Simulation summary

| Formula | Space group | Case | experimental value | Functional | Result |
|---|---|---|---|---|---|
| CuUO₄ (copper uranate) | P2₁/c | - | - | r2SCAN meta-GGA | shear modulus of elasticity 46.2 GPa; tensile modulus 123 GPa; negative ratio of transverse to axial strain 0.33; D_calc 7.72 g/cm^3; bulk modulus B 118 GPa; universal anisotropy 2.7 |
| CdBi2 | P21/c | - | - | r²SCAN+rVV10 | heat of formation 0.1 eV/atom |
| CrMoF6 | R-3 | at 300 K | - | r²SCAN+U | 3rd-order/2nd-order force ratio in percent for thermal displacements with classical statistics 18; Γ_4ph as a percentage of Γ_total for heat-carrying phonons 9; tunnelling contribution as a percentage of thermal conductivity 3 |
| MnP-type NiSi | Pnma | +5.4% shear strain between [001] and [100] | - | r2SCAN meta-GGA | average distance from each atom to its closest neighbor 2.259 Å; d_min(Ni–first shell) 2.221 Å; maximum distance from Ni to its first-shell neighbors 2.705 Å |
| C16H6S6 | C2/c | at 1.5 GPa | C16H6S6 (C2/c) at ambient pressure: volume = 12.73 Å³/atom (160 K, diffraction) | HSE06+D3(BJ) | V/N 11 Å³/atom |
| La2 Pt1 S1 | R-3m | - | - | r²SCAN+rVV10 | computed band gap 0.0 eV |
| Ag1 Te2 Y1 | P-42₁m | Sb_Te defect, at the chemical potential limit most favorable to the defect | - | r²SCAN+rVV10 with HSE06 band edges | formation energy with the Fermi level at midgap 1.09 eV |
| BiCdSe2Br | Pnma | - | - | r²SCAN+rVV10 | stiffness coefficient c44 25.3 GPa; stiffness coefficient c55 17.5 GPa; stiffness coefficient c66 15.2 GPa |